Calculated properties

## Nb2Ru3In (P4/mmm)
PET-MAD-S 1.6 (machine-learned potential) results
average volume per atom: 16 Å³ per atom

## SiO2 (C2/m)
r2SCAN meta-GGA results
average volume per atom: 18 Å³ per atom
experimental value: SiO2 (P3221): volume = 12.58 Å³/atom (298 K, diffraction)

## orthorhombic CaNiTa$_2$N$_4$ (Cmcm)
r2SCAN meta-GGA results
average volume per atom: 11 Å³ per atom

## hexagonal Ti$_3$Rh$_2$CoAl$_3$ (P$\bar{6}$2m)
mBEEF results
average volume per atom: 14 Å³ per atom

## SrLi2O2 (I41/amd)
HSE06 hybrid DFT results
average volume per atom: 14 Å³ per atom

## HfWAl6 (P4/mmm)
r2SCAN meta-GGA results
average volume per atom: 16 Å³ per atom

## cubic Ag$_3$SbO$_4$ (P$\bar{4}$3n)
HSE06 hybrid DFT results
average volume per atom: 16 Å³ per atom

## orthorhombic La$_2$OTeS (Ima2)
SCAN+rVV10 results
average volume per atom: 25 Å³ per atom